Simulation summary

With r2SCAN meta-GGA, we obtain for GdCuZnP2 (P3m1) (remark: the magnetic order is undecided) a magnetization M of 1.40 Bohr magnetons per atom.
With r2SCAN meta-GGA, we obtain for Mn5NiRhPd (P4/mmm) a magnetization M of 1.70 Bohr magnetons per atom.
Calculations on Cs2Mn3Se4 (No. 72) with DFT (PBE) yield a magnetization M of 0.00 Bohr magnetons per atom.
Calculations on LiCuSn2 (P4/mmm) with DFT (PBEsol) yield a magnetization M of 0.00 Bohr magnetons per atom.
With r2SCAN meta-GGA, we obtain for NaZrS2 (P-3m1) a magnetization M of 0.00 Bohr magnetons per atom.
Calculations on YAuO2 (No. 166) with r2SCAN meta-GGA yield a magnetization M of 0.00 Bohr magnetons per atom.
Calculations on KSnCl3 (No. 161) with DFT (PBEsol) yield a magnetization M of 0.00 Bohr magnetons per atom.
With r2SCAN meta-GGA, we obtain for Pb2O3 (No. 167) a magnetization M of 0.00 Bohr magnetons per atom.
Calculations on AgMnF4 (No. 109) with DFT (PBE) yield a magnetization M of 0.67 Bohr magnetons per atom.
Calculations on PbIn2Te4 (No. 166) with r2SCAN+rVV10 yield a magnetization M of 0.00 Bohr magnetons per atom.
Calculations on NbPtSn (No. 194) with DFT-LDA yield a magnetization M of 0.00 Bohr magnetons per atom.
Calculations on SrHfO3 (No. 204) with r2SCAN meta-GGA yield a magnetization M of 0.00 Bohr magnetons per atom.
With r2SCAN meta-GGA, we obtain for Cs2Ca3Ge8 (No. 12) a magnetization M of 0.00 Bohr magnetons per atom.
Calculations on Mn4Pd5Sn4 (No. 115) with r2SCAN meta-GGA yield a magnetization M of 1.27 Bohr magnetons per atom.
With DFT (PBE), we obtain for LaNi2Zn3 (No. 191) a magnetization M of 0.00 Bohr magnetons per atom.
Calculations on MnCoSb (No. 129) with r2SCAN meta-GGA yield a magnetization M of 1.69 Bohr magnetons per atom. Measurements on MnCoSb (Fm-3m) find a saturation moment per atom of 1.333 μB (magnetization).